First-principles data

hexagonal germanium dioxide | r²SCAN | refractive indices for light polarised (across c): 1.708 | refractive indices for light polarised (along c): 1.736; vs measured: refractive index 1.695 (single crystal, at 589 nm, in the basal plane, polarizing microscope), refractive index 1.735 (α-quartz type, along c)
triclinic SnSb2Se5 [No. 1] | r²SCAN | refractive indices for light polarised (at θ = 61° from z and φ = 116° from x): 2.347 | refractive indices for light polarised (at θ = 86° from z and φ = −152° from x): 2.626 | refractive indices for light polarised (at θ = 29° from z and φ = −55° from x): 2.899